barium manganese arsenide (BaMn2As2) [I4/mmm, No. 139], on the r2SCAN structure by HISS → computed band gap 1.3 eV; vs measured: band gap = 0.86 eV (single crystal, infrared transmission)
Cs2SiAs2 [Ibam, No. 72] by r²SCANh → computed band gap 1.9 eV
BaIn2Te4 [P4/nbm] by hybrid DFT (HSE06) → computed band gap 1.6 eV
Li2GeS3 [Cmc21] by hybrid DFT (HSE06) → computed band gap 3.5 eV
Ir2Ti2Ca [I4/mmm, No. 139], (100) face, 8.4 Å film by hybrid DFT (HSE06) → computed band gap 0.0 eV
PtNi3 [Imm2, No. 44] by hybrid DFT (HSE06) → computed band gap 0.0 eV
CuAl2-type NiTa2, -1% biaxial strain in the (100) plane by DFT (PBEsol) → computed band gap 0.0 eV; vs measured: unstrained NiTa2 (C16, I4/mcm): band gap = 0 eV (a metal, no gap)
ordered BeHg0.5Zn0.5Se2 [P3m1, No. 156] by B3PW91 → computed band gap 1.8 eV
Pt5Ru3 [Cmmm, No. 65] by mBEEF → computed band gap 0.0 eV
L10 FeNi [P4/mmm, No. 123], +1.5% uniaxial strain along [100] by hybrid DFT (HSE06) → computed band gap 0.0 eV
Al3Ag4 [Immm, No. 71], -1% biaxial strain in the (001) plane by HISS → computed band gap 0.0 eV
TaNa2CsS4 [I-42m, No. 121], (100) face, 14.4 Å film by DFT (r2SCAN) → computed band gap 2.7 eV
ScCu2O4 [C2/c, No. 15] by hybrid DFT (HSE06) → computed band gap 1.9 eV
SnCe3 [Pm-3m, No. 221] by DFT (r2SCAN) → computed band gap 0.0 eV; vs measured: band gap = 0 eV (a metal, no gap)
Eu2Sr2SbAsO [I4mm, No. 107] by hybrid DFT (HSE06) → computed band gap 0.7 eV
GaMg2AgTe4 [I-42m, No. 121] by r²SCANh → computed band gap 2.3 eV